DFT results

With HSE06, we obtain for valence-band holes in orthorhombic scandium tungstate (Pbcn) (remark: The holes are so heavy that they may hop rather than move in bands, which the calculation assumes) a maximum S²σ/τ at 300 K of 6.2 ×10¹⁰ W/(m K² s), a maximum S²σ/τ at 600 K of 7.9 ×10¹⁰ W/(m K² s) and a maximum S²σ/τ at 900 K of 8.5 ×10¹⁰ W/(m K² s). Experiment gives Ba2FInO3 (P4/nmm) a band gap of 4.28 eV (powder, diffuse reflectance). With HSE06, we obtain for tetragonal Ba2FInO3 (P4/nmm) a calculated VBM–CBM gap of 3.71 eV. With r2SCAN, we obtain for LaMgAg2Al2 (P-3m1) a cell volume per atom of 21.6 Å³ per atom. Calculations on trigonal Be2Bi2KLi (P-3m1) with PBEsol yield a min. optical phonon freq. at Γ (imag. as negative) of 22.85 cm^-1, an isotropic average of the lattice thermal conductivity tensor at 300 K of 2.388 W/mK, a phonon thermal conductivity κph in the plane normal to c at 300 K of 3.013 W/mK, a lattice thermal conductivity κL along c at 300 K of 1.140 W/mK and a Tr(κL)/3 at 300 K with zero isotopic mass variance of 2.393 W/mK. Calculations on orthorhombic SiTi5 (Cmmm) with SOGGA11 (remark: doubtful: the average over energy may be far from the value at the Fermi level itself, and can even change the other way) yield a DOS within ~0.2 eV of EF of 1.187 states/eV per atom. Calculations on orthorhombic Ni4ScSi4Zr2 (Immm) with r2SCAN yield a real part of the dielectric constant at a wavelength of 633 nm of 5.4 and an absorptive part ε2 of the complex permittivity for 633 nm light of 21. With r2SCAN + SOC, we obtain for electrons in Sr2CrN3 (P-1) (remark: The undoped crystal's own electrons and holes change the coefficient by 10 μV/K or more up to 10¹⁹ per cm³ at 900 K, and the second set's often at heavier doping and lower temperature too. Those values hang on the gap, and on giving electrons and holes the same relaxation time. r2SCAN usually makes a gap too narrow. HSE06 gives these bands a gap of 1.94 eV) a S at carrier concentration 1e+18 cm⁻³ and T = 300 K of -628 μV/K, a S at carrier concentration 1e+19 cm⁻³ and T = 300 K of -430 μV/K, a S at carrier concentration 1e+20 cm⁻³ and T = 300 K of -236 μV/K and a S at carrier concentration 1e+21 cm⁻³ and T = 300 K of -71 μV/K. Calculations on I4/mmm MoSi2(001) on Pmn21 Te2SO7(010) with r2SCAN+rVV10 (remark: this method failed a lab check: work of separation) yield an ideal work of separation of 0.21 J m⁻². With r2SCAN, we obtain for DyFe4Ge2 (P42/mnm) a mass density of 8.33 g cm⁻³. Calculations on orthorhombic lithium aluminum selenide (Pna21) with r2SCAN's bands fitted to HSE06's (with spin-orbit coupling) yield an energy gap Eg of the band structure used, at the HSE06+SOC level of 4.06 eV. With HSE06, we obtain for calcium incorporated on the zinc site (CaZn) in amorphous In0.1429Ga0.1429Zn0.1429O0.5714 (mean over sites) (remark: this method missed its lab check; a learned potential made the glass; only 3 of 6 sites gave a value) a vertical trap level above the valence band edge for q = +1 → 0 of 1.96 eV and an E_CBM − ε_vert(+1→0) of 0.79 eV. With r2SCAN, we obtain for cubic Al2BIr6 (Fm-3m) an imaginary part of the interband dielectric function at 0.5 eV of 43, an imaginary part of the interband dielectric function at 0.75 eV of 34, an imaginary part of the interband dielectric function at 1 eV of 29, an imaginary part of the interband dielectric function at 1.25 eV of 26, an imaginary part of the interband dielectric function at 1.5 eV of 20 and an imaginary part of the interband dielectric function at 2 eV of 15.